Computed values

| Compound | Space group | System | Functional | Atomic volume [Å3/atom] | measured |
|---|---|---|---|---|---|
| Mg2SSe | P-4m2 | - | DFT (PBEsol) | 24 | - |
| CsCl-type ScRu | - | - | r2SCAN meta-GGA | 16 | volume 16.43 Å³/atom (diffraction) |
| SCl8 | P1 | - | rev-vdW-DF2 | 28 | - |
| SrCuPH | P4/nmm | - | r2SCAN meta-GGA | 17 | - |
| AgCoCl3 | R-3c | - | r2SCAN meta-GGA | 20 | - |
| CsCl-type YAu | - | - | DFT (PBEsol) | 22 | volume 22.54 Å³/atom (diffraction) |
| CoNiSi4 | R-3m | - | r2SCAN meta-GGA | 13 | - |
| Ba2Sr2Fe4O9 | P4/mmm | - | r2SCAN meta-GGA | 14 | - |
| TbCuSi | P63/mmc | - | DFT (PBEsol) | 18 | - |
| NaBeSb | P4/nmm | - | HSEsol | 21 | NaBeSb (P63/mmc): volume 23.10 Å³/atom (diffraction) |
| LaAu2 | P6/mmm | - | r2SCAN meta-GGA | 24 | - |
| Al2B2P3Sb | P1 | - | DFT (PBEsol) | 17 | - |
| NbTiN2 | R3m | - | PET-MAD-S 1.6 (machine-learned potential) | 13 | - |
| zincblende beryllium selenide | - | - | DFT-LDA | 17 | - |
| sphalerite zinc selenide | - | +0.75% (001) biaxial strain | Stillinger-Weber (force field) | 23 | unstrained ZnSe (F-43m): volume 22.55 Å³/atom (diffraction) |
| CuInSnS4 thiospinel | Imma | - | r2SCAN meta-GGA | 21 | - |